Simulation summary

| crystal | space group | system | functional | result | measured |
|---|---|---|---|---|---|
| monoclinic Cd3AsI3 | Cm | - | r2SCAN+rVV10 | density 5.14 g/cm³; energy above competing phases 22 meV/atom; cohesive energy 2.12 eV/atom | - |
| tetragonal HfTlPb | P4/nmm | - | r2SCAN | volume 25.7 Å³/atom | - |
| aluminum arsenide | - | at p = 2 GPa | rVV10 | mean electron mass 0.32 m_e | AlAs (F-43m) at ambient pressure: electron mass = 0.35 m_e (density-of-states, approximate) |
| orthorhombic CsHgBi | Cmcm | - | r2SCAN+rVV10 | net moment 0.00 μB/atom | - |
| tetragonal SrMg3Tl | P4/nmm | wavelength: 300, thickness: 10 | PBEsol | least plasma energy over polarisations 2.19 eV; reflectance at 300 nm 75 %; plasmonic quality −ε1/ε2 at 300 nm 2.39; lightness L* 88; redness a* -1; yellowness b* -3 | - |
| rock-salt BaTe | Fm-3m | - | PBEsol | bulk modulus 32 GPa | bulk modulus = 29.4 GPa |
| monoclinic BiZnO2Cl | P2_1/m | - | HSE06+D3 | calculated band gap 4.62 eV | - |
| trigonal NaTlRe2O8 | P-3m1 | - | r2SCAN+rVV10 | net moment 0.00 μB/atom | - |
| MoP | P-6m2 | +1.5% biaxial strain in the (10-10) plane | PBE | density of states within about 0.2 eV of the Fermi level 0.406 states/eV per atom; mean Fermi velocity 5.981 10⁵ m/s; Drude plasma energy (mean over directions) 5.319 eV; resistivity times mean free path, ρλ (mean over directions) 11.41 10⁻¹⁶ Ω m²; energy relative to the unstrained cell 8.725 meV/atom; mean in-plane stress, positive in tension 6.504 GPa | - |
| tetragonal Pb2SnSe3 | I4/mmm | - | PBEsol | volume 27.7 Å³/atom | - |
| diamond-cubic Ge | Fd-3m | +0.75% biaxial strain in the (001) plane | PBEsol | volume 23.0 Å³/atom | unstrained Ge (Fd-3m): volume = 22.63 Å³/atom (diffraction) |
| beta-MoB2 | R-3m | +1.5% biaxial strain in the (0001) plane | PET-OMat-S (machine-learned potential) | energy relative to the unstrained cell 7.687 meV/atom; mean in-plane stress, positive in tension 8.592 GPa | - |